Simulation summary

Crystal, Space group, Theory, Remark, Result, expt.
Ba3ThZr2O9, No. 164, HSE06 hybrid DFT, -, calculated direct band gap 5.15 eV; calculated SOC-corrected band gap 4.81 eV; calculated min. direct gap (incl. SOC) 4.94 eV, -
Y3CuSiSe7, No. 173, HSE06 hybrid DFT, -, calculated direct band gap 2.67 eV; calculated SOC-corrected band gap 2.36 eV, -
Fe6O7F5, No. 5, HSE06 hybrid DFT, -, calculated direct band gap 2.16 eV, -
orthorhombic perovskite magnesium metagermanate, -, HSE06 hybrid DFT, -, calculated direct band gap 5.08 eV; calculated SOC-corrected band gap 5.08 eV; D_calc 5.28 g/cm^3; decomposition energy (negative if stable) 110 meV atom⁻¹, "MgGeO3 (Pbca): optical gap = 5.68 eV (polycrystal, 295 K, diffuse reflectance); MgGeO3 (ilmenite, R-3): density = 4.97 g/cm³"
K4Co(PO4)2, No. 12, r2SCAN+U, -, calculated direct band gap 3.40 eV, -
C10H10N4O6, No. 43, HSE06 hybrid DFT, -, calculated direct band gap 3.43 eV; calculated SOC-corrected band gap 3.39 eV, -
double perovskite Ba2DyTaO6, No. 225, r2SCAN meta-GGA, 4f levels left out, calculated direct band gap 4.00 eV; calculated SOC-corrected band gap 3.89 eV; calculated min. direct gap (incl. SOC) 3.89 eV, -
BiRhTe, No. 198, HSE06 hybrid DFT, -, calculated direct band gap 0.65 eV; D_calc 10.54 g/cm^3; decomposition energy (negative if stable) -90 meV atom⁻¹, "BiRhTe (pyrite type): density = 10.61 g/cm³ (298 K, X-ray density)"
Na3Ag(CO3)2, No. 12, HSE06 hybrid DFT, -, calculated direct band gap 4.02 eV; calculated SOC-corrected band gap 4.00 eV, -
Rb3Mg2H7, I4/mmm, HSE06 hybrid DFT, -, calculated direct band gap 4.69 eV; calculated SOC-corrected band gap 4.25 eV, -
C26H36B10O8, No. 2, HSE06 hybrid DFT, -, calculated direct band gap 4.54 eV; calculated SOC-corrected band gap 4.44 eV, -
KYMnSe3, Cmcm, HSE06 hybrid DFT, -, calculated direct band gap 2.99 eV, -
K2CdBiH, No. 11, HSE06 hybrid DFT, -, calculated direct band gap 1.17 eV; calculated SOC-corrected band gap 0.79 eV; calculated min. direct gap (incl. SOC) 0.84 eV, -
(C4H4N2)(C2I2), P-1, HSE06 hybrid DFT, -, calculated direct band gap 3.51 eV, -
TlHCl2, No. 140, HSE06 hybrid DFT, -, calculated direct band gap 3.48 eV; calculated SOC-corrected band gap 3.23 eV; calculated min. direct gap (incl. SOC) 3.23 eV, -
KFeAlH6, P312, HSE06 hybrid DFT, -, calculated direct band gap 3.56 eV; calculated SOC-corrected band gap 3.49 eV, -
NbHTe2, No. 160, HSE06 hybrid DFT, -, calculated direct band gap 2.06 eV; calculated SOC-corrected band gap 1.45 eV; calculated min. direct gap (incl. SOC) 1.89 eV, -
NbOI2 (niobium oxide diiodide), No. 5, HSE06 hybrid DFT, -, calculated direct band gap 1.76 eV; calculated SOC-corrected band gap 1.62 eV; calculated min. direct gap (incl. SOC) 1.69 eV, "NbOI2 (C2): optical gap = 1.74 eV (nanostructure, 100 nm, optical absorption)"
Rb2NiP2, Cmcm, HSE06 hybrid DFT, -, calculated direct band gap 1.99 eV; calculated SOC-corrected band gap 1.86 eV, -
CsAuU2V2O12, No. 7, r2SCAN meta-GGA, -, calculated direct band gap 1.85 eV, -
YBiSe3, No. 11, HSE06 hybrid DFT, -, calculated direct band gap 1.96 eV; calculated SOC-corrected band gap 1.05 eV; calculated min. direct gap (incl. SOC) 1.28 eV, -
rock-salt barium sulfide, No. 225, revPBE+D3, -, calculated direct band gap 2.39 eV, "smallest direct gap = 3.94 eV (NaCl structure, 2 K, at X)"
ScSnNbO6, P42nm, HSE06 hybrid DFT, -, calculated direct band gap 3.75 eV; calculated SOC-corrected band gap 3.75 eV; calculated min. direct gap (incl. SOC) 3.75 eV, -
BaCu2S2, P21/c, HSE06 hybrid DFT, -, calculated direct band gap 2.19 eV, "BaCu2S2 (α, Pnma): band gap = 2.3 eV"
C2H4O2N2, No. 14, HSE06 hybrid DFT, -, calculated direct band gap 4.82 eV; calculated SOC-corrected band gap 4.82 eV, -
Na3Ti2O2(PO4)2F, No. 42, HSE06 hybrid DFT, -, calculated direct band gap 5.66 eV; calculated SOC-corrected band gap 5.27 eV, -
Cs3AsTe3, No. 160, HSE06 hybrid DFT, -, calculated direct band gap 1.52 eV, -
C2H4N6O, Pnn2, HSE06 hybrid DFT, -, calculated direct band gap 5.36 eV; calculated SOC-corrected band gap 4.94 eV, -
Cs3InBi2, No. 72, HSE06 hybrid DFT, -, calculated direct band gap 0.75 eV; calculated SOC-corrected band gap 0.31 eV; calculated min. direct gap (incl. SOC) 0.36 eV, -
MgGeP2, I-42d, HSE06 hybrid DFT, -, calculated direct band gap 2.07 eV, "MgGeP2 (sphalerite, F-43m): band gap = 2.0 eV"
monoclinic LiVO3, C2/c, GW (G0W0 from r2SCAN), -, calculated direct band gap 5.58 eV; quasi-particle pole strength at the valence band top 0.73; spectral weight of the quasiparticle peak at the CBM 0.74, "band gap = 3.1 eV (powder, 295 K, diffuse reflectance)"
C12H8CdI2N4O, No. 4, r2SCAN+rVV10, -, calculated direct band gap 2.19 eV; calculated SOC-corrected band gap 1.94 eV, -